Simulation summary

NaB3O5 (sodium triborate) (P21/c, #14) by r2SCAN0 => unit-cell edge length a 8.895 Å, b-axis lattice constant 11.028 Å, c-axis lattice parameter 11.998 Å, crystallographic angle β 90.43 degrees
LiSrBO3 (P21/c, #14) by AM05 => unit-cell edge length a 6.593 Å, b-axis lattice constant 6.642 Å, c-axis lattice parameter 7.809 Å, crystallographic angle β 123.87 degrees [measured: a = 6.476, b = 6.684 Å (diffraction, on the paper's own axes)]
TaPt4Zn3 (P4/mmm), Ga substituting for Zn (site 2 of 2), 16.7% Ga by r2SCAN (remark: doubtful: the k-mesh, or the interpolation on it, may be too coarse) => unit-cell edge length a 2.843 Å, c-axis lattice parameter 14.59 Å
ordered Si0.5Ge0.5 (Imm2, #44) by r2SCAN => unit-cell edge length a 3.919 Å, b-axis lattice constant 6.777 Å, c-axis lattice parameter 6.785 Å, density 3.712 g/cm3, average nearest-neighbor distance ⟨dNN⟩ 2.378 Å, shortest Si nearest-neighbour distance 2.369 Å
Bi2O2Te (bismuth oxytelluride) (I4/mmm, #139), Sb_Te defect, 1 in every 5 substituted by r2SCAN => unit-cell edge length a 3.972 Å, c-axis lattice parameter 13.00 Å, avg. dopant–NN distance (22 neighbors) 3.753 Å, relative change in volume per atom 0.791 %
RbGaP (C2/m, #12), Si_P defect, 1 in every 12 substituted by r2SCAN => unit-cell edge length a 10.64 Å, b-axis lattice constant 4.016 Å, c-axis lattice parameter 8.415 Å, avg. dopant–NN distance (3 neighbors) 2.476 Å, relative change in volume per atom 1.303 %
InGa2AlO6 (R-3, #148) by r2SCAN => unit-cell edge length a 5.162 Å, c-axis lattice parameter 13.64 Å, density 5.971 g/cm3, average nearest-neighbor distance ⟨dNN⟩ 1.927 Å, shortest In nearest-neighbour distance 2.162 Å, distance from In to its farthest first-shell neighbor 2.162 Å
MgTi (P-6m2) by r2SCAN => unit-cell edge length a 3.028 Å, c-axis lattice parameter 14.71 Å, density 3.079 g/cm3, average nearest-neighbor distance ⟨dNN⟩ 2.925 Å